Computed values

At the HSE06 level, MgMnSn (P4/nmm) shows a net magnetic moment μ of 1.41 μB/atom.
At the PBEsol level, V4FeS4 (I4/m) shows a net magnetic moment μ of 0.21 μB/atom.
At the vdW-DF3-opt2 level, V2CAs (P6_3/mmc) shows a net magnetic moment μ of 0.00 μB/atom.
At the r²SCAN+rVV10 level, Ba2Hg6Sc3CrOs4O24 (R-3) shows a net magnetic moment μ of 0.07 μB/atom.
According to r²SCAN+U, Cd3PuO6 (P-1) has a net magnetic moment μ of 0.00 μB/atom.
At the PBEsol level, XA-type Fe2CoSi (+3% biaxial strain in the (001) plane, other dimensions held) shows a net magnetic moment μ of 1.24 μB/atom. Experiment gives unstrained Fe2CoSi (F-43m) a saturation moment per atom of 1.3 μB (polycrystal, 1.8 K, SQUID magnetometry).
At the r²SCAN+rVV10 level, Th3B2N3 (Cmmm) shows a net magnetic moment μ of 0.00 μB/atom.
At the r2SCAN level, Fe4Al3Si (C2/m) shows a net magnetic moment μ of 0.00 μB/atom.
According to PBEsol, Co3CuNi4 (P4/mmm) has a net magnetic moment μ of 0.92 μB/atom.
At the r2SCAN level, Cu8Ga (I4/mmm) shows a net magnetic moment μ of 0.00 μB/atom.
At the r2SCAN level, Mg3MnAu6 (P2_1/m) shows a net magnetic moment μ of 0.00 μB/atom.
At the r2SCAN level, FeIr5 (Cmmm) shows a net magnetic moment μ of 0.00 μB/atom.
At the r2SCAN level, HoY2O4I (P4/mmm) (on the lattice of HoBi2O4I) shows a net magnetic moment μ of 0.50 μB/atom.
According to r2SCAN, CsLuHf2O6 (R-3) has a net magnetic moment μ of 0.00 μB/atom.
According to r2SCAN, ScRh3O6 (P-3m1) has a net magnetic moment μ of 0.00 μB/atom.
At the r2SCAN level, ZrNiRhPd (Pmmm) shows a net magnetic moment μ of 0.14 μB/atom.